orthorhombic NiZr3Ge2Si2 (space group Pmm2) (under 10 GPa) was studied in PET-OMat-S (machine-learned potential), where its atomic volume equals 16.1 A^3/atom.
monoclinic AlGa2InS6 (space group C2/c) was studied in r2SCAN meta-GGA, where its atomic volume equals 20.4 A^3/atom.
Within r2SCAN meta-GGA, Y3Mg2Os (space group P4/mmm) is found to have an atomic volume of 25.4 A^3/atom.
Within r2SCAN meta-GGA, A15 AuTa3 is found to have an atomic volume of 17.7 A^3/atom. Measurements on it find a volume of 17.78 Å³/atom (diffraction).
Within r2SCAN meta-GGA, tetragonal CuMoTi2 (space group P4/mmm) is found to have an atomic volume of 15.1 A^3/atom.
orthorhombic Ag11Ba3 (space group Immm) was studied in r2SCAN meta-GGA, where its atomic volume equals 24.3 A^3/atom.
Within r2SCAN+rVV10, trigonal Zn2KRbAs2 (space group P-3m1) is found to have an atomic volume of 26.7 A^3/atom.
Within DFT (PBEsol), orthorhombic NbTaGe (space group Fmmm) (uniaxial strain ∥ [001]: +2%) is found to have an atomic volume of 16.7 A^3/atom.
Within r2SCAN meta-GGA, RbKBaSrI6 (space group R3) is found to have an atomic volume of 51.9 A^3/atom.
Within r2SCAN+rVV10, monoclinic Y2Te3 (space group C2/c) is found to have an atomic volume of 34.6 A^3/atom.
Within HSE06 hybrid DFT, orthorhombic ZnInScSe3 (space group Cmcm) is found to have an atomic volume of 25.2 A^3/atom.
Within PET-OMAD-S+D3(BJ) (machine-learned potential), tetragonal InYN2 (space group I4_1/amd) is found to have an atomic volume of 13.2 A^3/atom.
orthorhombic GaHf3N (space group Cmcm) was studied in r2SCAN meta-GGA, where its atomic volume equals 16.3 A^3/atom.
Within r2SCAN meta-GGA, tetragonal AlNbHf2 (space group P4/mmm) is found to have an atomic volume of 19.5 A^3/atom.
Within vdW-DF2, MgZn2WAs4 (space group I-42m) is found to have an atomic volume of 26.5 A^3/atom.
trigonal Nb2TiPtS8 (space group P3m1) (-1.2% biaxial strain parallel to (0001)) was studied in GFN1-xTB (tight binding) (remark: doubtful: it relaxed to a cell whose proportions differ from the given one's by over 8%), where its atomic volume equals 15.9 A^3/atom.
Within PET-OMAD-S (machine-learned potential), rhombohedral Ga2In3AsSb4 (space group R3m) (uniaxial strain ∥ [0001]: -2.25%) is found to have an atomic volume of 30.5 A^3/atom.
hexagonal TaSnS2 (space group P6_3/mmc) was studied in r2SCAN meta-GGA, where its atomic volume equals 21.0 A^3/atom. When it is measured, the volume is 20.49 Å³/atom (diffraction).
Within r2SCAN+U, monoclinic CrCuBaF7 (space group Cc) is found to have an atomic volume of 13.0 A^3/atom.
Within r2SCAN meta-GGA, wurtsalt ZrZnN2 (space group P3m1) is found to have an atomic volume of 12.3 A^3/atom.
Within DFT (PBE), tetragonal Au2Er (space group I4/mmm) is found to have an atomic volume of 20.8 A^3/atom. When Au2Er (I4/mmm) is measured, the volume is 19.94 Å³/atom (diffraction).
Within r2SCAN+rVV10, tetragonal AuKCs2O2 (space group P4_2/mnm) is found to have an atomic volume of 26.2 A^3/atom.
Within r2SCAN meta-GGA, monoclinic Zn4Pt3Ni2 (space group C2/m) is found to have an atomic volume of 13.4 A^3/atom.
Within vdW-DF3-opt2, KAuCd2 (space group R3m) is found to have an atomic volume of 29.6 A^3/atom.
orthorhombic TlNa2Cl3 (space group Immm) was studied in r2SCAN meta-GGA, where its atomic volume equals 26.3 A^3/atom.
hexagonal Ir3YB2 (space group P6/mmm) was studied in DFT (PBEsol), where its atomic volume equals 13.2 A^3/atom. As measured, Ir3YB2 (C2/m) has a volume of 13.18 Å³/atom (diffraction).
Within r2SCAN meta-GGA, monoclinic Dy4O7BCl (space group P2_1/c) is found to have an atomic volume of 13.9 A^3/atom.
monoclinic Ni2Ru2MoTaSi6 (space group Cm) (uniaxial strain ∥ [001]: +3%) was studied in PET-OMAD-S (machine-learned potential), where its atomic volume equals 14.8 A^3/atom.
tetragonal K2SCl4IBr (space group I4) was studied in r2SCAN-L, where its atomic volume equals 28.6 A^3/atom.
Within DFT (PBEsol), tetragonal Ga2CS (space group P-4m2) is found to have an atomic volume of 15.6 A^3/atom.
Pb24Ti7SiO40 (space group P1) was studied in r2SCANh, where its atomic volume equals 17.8 A^3/atom.
HgBeO2 (space group I-42d) was studied in r2SCAN meta-GGA, where its atomic volume equals 10.8 A^3/atom.